Compound & Space group & Case & Functional & Remark & Result & experiment \\
\hline
LaZn11 & I41/amd & - & DFT (r2SCAN) & - & formation energy per atom -0.3 eV/atom & formation enthalpy = -257 kJ/mol, or -0.222 eV per atom (at 298 K, by solution calorimetry in tin) \\
full-Heusler TiFe$_{2}$Ge & Fm$\bar{3}$m & - & DFT (r2SCAN) & - & density 8.18 g/cm³; E$_{coh}$ per atom 4.76 eV/atom & - \\
Mn$_{3}$Li$_{5}$Sb$_{4}$ & P$\bar{4}$3m & - & DFT (r2SCAN) & - & maximum on-site magnetic moment 4.38 Bohr magnetons; saturation magnetic polarisation J$_{s}$ 0.60 T; absolute value of the spin polarization at E$_{F}$ 100 %; lowest energy among non-FM spin configurations, referenced to FM 20 meV per magnetic atom & - \\
Ca$_{2}$BaBr$_{6}$ & I$\bar{4}$2m & - & r²SCAN+rVV10 & - & average volume per atom 37 Å3/atom & - \\
In$_{2}$BAsSb$_{2}$ & I$\bar{4}$m2 & - & DFT (PBEsol) & - & average volume per atom 26 Å3/atom & - \\
CuNa$_{2}$RbSe$_{2}$ & I4/mmm & - & r²SCAN+rVV10 & - & density 3.30 g/cm³; formation energy with respect to competing phases 58 meV atom⁻¹; E$_{coh}$ per atom 3.08 eV/atom & - \\
rock-salt LaP & Fm-3m & at 4 GPa & BLYP & doubtful & DOS within ~0.2 eV of E$_{F}$ 0.075 states/eV per atom & - \\
CoLi$_{3}$F$_{5}$ & P3 & - & hybrid DFT (HSE06) & - & average volume per atom 10 Å3/atom & - \\